Q: What does GGA-PBEsol give for SnCd₅S₂Te₄ [#8]?
A: The volume per atom is 25 Å3/atom.

Q: What does MACE-MPA-0 (machine-learned potential) give for In3BSb4 [Amm2]?
A: The volume per atom is 31 Å3/atom.

Task: estimate the r²SCAN result for V₂PdAuS₄ [#162].
Answer: volume per atom 16 Å3/atom

Task: estimate the r²SCAN+rVV10 result for LaTiSbS₆ [#62].
Answer: volume per atom 24 Å3/atom

Task: estimate the r²SCAN result for pre-perovskite PbTiO₃ (external pressure of 20 GPa).
Answer: volume per atom 12 Å3/atom
In the lab, PbTiO3 (I4/m) at ambient pressure shows a volume of 14.65 Å³/atom (293 K, diffraction).

Q: What does r²SCAN give for Co₂Pd₇Te₆ [#5]?
A: The volume per atom is 21 Å3/atom.

Task: estimate the PET-OMat-S (machine-learned potential) result for La₃YBiSb₃ [#38].
Answer: volume per atom 34 Å3/atom

Q: What does r²SCAN+rVV10 give for Tl₃TaSe₃S [#160]?
A: The volume per atom is 30 Å3/atom.

Q: What does r²SCAN give for NaScIrH6 [F-43m]?
A: The volume per atom is 9 Å3/atom.

Task: estimate the HSE06 result for Ir₂BC₃ [#42].
Answer: volume per atom 9 Å3/atom

Q: What does PET-OMat (a learned potential that was trained on PBE), at its own relaxed structure and not DFT's give for Sr(OH)₂ [#62]?
A: The volume per atom is 12 Å3/atom.

Q: What does r²SCAN+rVV10 give for C₇H₈CdN₄O₅S [#4]?
A: The volume per atom is 10 Å3/atom.

Task: estimate the r²SCAN result for RhZnGa [#47].
Answer: volume per atom 17 Å3/atom

Q: What does r²SCAN+D3(BJ) give for N₄IBr₃Cl₄ [#2]?
A: The volume per atom is 29 Å3/atom.

Task: estimate the r²SCAN result for LaCu₆P₂ [#123].
Answer: volume per atom 15 Å3/atom

Task: estimate the r²SCAN result for Ti2Ag2Cu2InAl [P-4m2].
Answer: volume per atom 16 Å3/atom

Task: estimate the MACE-MPA-0 (machine-learned potential) result for Ba2Sb2O7 [C2/m].
Answer: volume per atom 21 Å3/atom

Q: What does r²SCAN give for SrCuZnF₇ [#131]?
A: The volume per atom is 12 Å3/atom.

Task: estimate the r²SCAN+D3(BJ) result for C₅H₁₂O₄ [#82] (external pressure of 4 GPa).
Answer: volume per atom 6 Å3/atom
As measured, C5H12O4 (I-4) at ambient pressure has a volume of 7.49 Å³/atom (15 K, diffraction).

Task: estimate the r²SCAN+rVV10 result for a random alloy of HfS1.487O0.513 [P-3m1].
Answer: volume per atom 21 Å3/atom

Task: estimate the r²SCAN+rVV10 result for Ce2SeBr2 [R-3m].
Answer: volume per atom 31 Å3/atom

Task: estimate the r²SCAN result for Ba₅Cr₅O₁₄ [#164].
Answer: volume per atom 14 Å3/atom

Q: What does Stillinger-Weber (force field) give for CdZn₄S₃Te₂ [#160] ((11-20) in-plane biaxial strain of +1.5%)?
A: The volume per atom is 25 Å3/atom.

Q: What does LDA give for C₆H₄F₄Br₂P₂ [#2]?
A: The volume per atom is 14 Å3/atom.

Task: estimate the GGA-PBEsol result for RuAuZnSn [#216].
Answer: volume per atom 16 Å3/atom

Task: estimate the r²SCANh result for Mg2Sn2(SO4)5(SeO4) [P1].
Answer: volume per atom 14 Å3/atom

Q: What does rev-vdW-DF2 give for SnTe₂ [#164]?
A: The volume per atom is 31 Å3/atom.

Task: estimate the r²SCAN result for Ca₂Pt₃Cu [#194].
Answer: volume per atom 18 Å3/atom

Task: estimate the PET-OMat-S (machine-learned potential) result for InTa₃B₈ [#191].
Answer: volume per atom 10 Å3/atom

Q: What does r²SCAN give for Ni₂GaSi₂ [#139]?
A: The volume per atom is 12 Å3/atom.

Q: What does GGA-PBEsol give for YTlSe₂ [#194] ((0001) in-plane biaxial strain of -2%)?
A: The volume per atom is 27 Å3/atom.

Q: What does optB86b-vdW give for Pt₃Zn₂Ga [#47]?
A: The volume per atom is 14 Å3/atom.